Formula	Symmetry	Case	experiment	Functional	Result
antiperovskite InLa$_3$N	No. 221	-	volume 26.96 Å³/atom (diffraction)	r2SCAN	volume 27.1 Å³/atom
MnBO$_3$	No. 15	-	-	r2SCAN+U	density 4.14 g/cm³
Y$_4$Pr$_2$O$_9$	No. 8	-	-	r2SCAN	density 5.92 g/cm³
zinc-blende AlP	F-43m	-	-	revTPSS	volume 20.6 Å³/atom
TaSbO$_5$	No. 6	-	-	AM05	hole mass (harmonic mean over directions) 1.988 m_e
SnAl$_3$Dy$_2$La$_{10}$	No. 6	-	-	r2SCAN	volume 30.7 Å³/atom
TaNb2InC2	R3m	-	-	r2SCAN	spin polarisation of the current, negative for the minority spin 0.0 %; lowest plasma frequency of any direction 1.35 eV; highest plasma frequency of any direction 2.20 eV; resistivity times mean free path 47.5 10⁻¹⁶ Ω m²; resistivity times mean free path, along the best axis 38.6 10⁻¹⁶ Ω m²; resistivity times mean free path, along the worst axis 88.0 10⁻¹⁶ Ω m²
AlV2O4	I41/amd	-	-	r2SCAN+U	largest atomic moment 1.82 μB; magnetisation 0.00 T
CoMgGeO$_4$	No. 74	neutral Ge vacancy, simulation box of 28 atoms	-	PBEsol	net spin moment of the cell 0.000 μB; largest spin moment on one atom 2.597 μB
AlCeSi	No. 109	-	-	r2SCAN	density 4.92 g/cm³; cohesive energy 4.77 eV/atom; states at Fermi level 0.11 per eV per atom
ZnKAs	No. 194	-	-	r2SCAN	electronic permittivity 8.27
CoNi$_2$F$_6$	No. 136	-	-	r2SCAN	net moment 0.00 μB/atom
ZrC2	P6/mmm	-	-	LDA	volume 9.1 Å³/atom
TlCdBaH	No. 129	wavelength: 633, thickness: 10	-	r2SCAN	least plasma energy over polarisations 1.40 eV; reflectance at 633 nm 41 %; plasmonic quality −ε1/ε2 at 633 nm 0.00; lightness L* 70; redness a* 2; yellowness b* -7
GaSb with 10^20.04 beryllium dopant atoms per cubic centimetre, synthesized at 700 °C with the anion share set to 1	-	-	-	HSE (33% exact exchange) defect energies in mass action	log10 of the holes per cm³ 20.03; log10 of the solubility per cm³ 20.14; supersaturation -0.0494 eV
wurtzite BeO	-	under 3 GPa pressure	-	PBEsol	mean electron mass 0.60 m_e
Ba$_2$NH	No. 166	-	-	r2SCAN+rVV10	net moment 0.00 μB/atom
TiBe2C2	P-3m1	-	-	r2SCAN+rVV10	energy of formation -0.57 eV/atom
CoTiB	No. 51	-	-	r2SCAN	largest atomic moment 1.10 μB; magnetisation 0.00 T; size of the spin polarisation at Fermi level 0.0 %
NiRaS$_2$	No. 63	-	-	r2SCAN+rVV10	density 5.81 g/cm³; cohesive energy 4.56 eV/atom
Mg$_3$P$_2$	No. 164	-	-	r2SCAN	electronic permittivity by r2SCAN 7.85
ZrSiTe	No. 129	-	-	r2SCAN	resistivity at 300 K of a square wire 8 nm wide in r2SCAN 34.9 μΩ cm
V$_2$BeO$_6$	No. 139	-	-	r2SCAN	energy of formation -2.58 eV/atom
AgYBa$_2$O$_5$	No. 123	-	-	G0W0@r2SCAN, before the exciton	calculated band gap by G0W0, before the exciton 2.96 eV
BiAuLi$_2$	No. 216	-	-	PBEsol	calculated band gap 0.00 eV
Ag$_2$Te	No. 14	-	band gap 0.06 eV, density 8.5 g/cm³ (hessite)	HSE06	calculated least direct gap 0.74 eV; calculated band gap with spin-orbit coupling 0.69 eV; density 7.23 g/cm³; energy above competing phases -81 meV/atom
rock-salt NaBr	-	under 2 GPa pressure	NaBr (Fm-3m) at ambient pressure: volume 26.65 Å³/atom (305 K, diffraction)	PBEsol+D3(BJ)	volume 23.0 Å³/atom
Zn$_5$Au$_4$K$_3$	No. 160	-	-	r2SCAN+rVV10	net moment 0.00 μB/atom
PbPt$_2$	No. 227	-	-	PBE	density 16.87 g/cm³; energy above competing phases 7 meV/atom; cohesive energy 4.81 eV/atom; states at Fermi level 0.48 per eV per atom
NiCrO$_5$As	No. 15	-	-	r2SCAN+U	density 4.80 g/cm³; energy above competing phases 25 meV/atom
GaAlP$_2$	No. 160	-	-	PBEsol	energy of formation -0.49 eV/atom
Rh$_2$ThEuH$_6$	No. 225	-	-	r2SCAN	energy of formation -0.55 eV/atom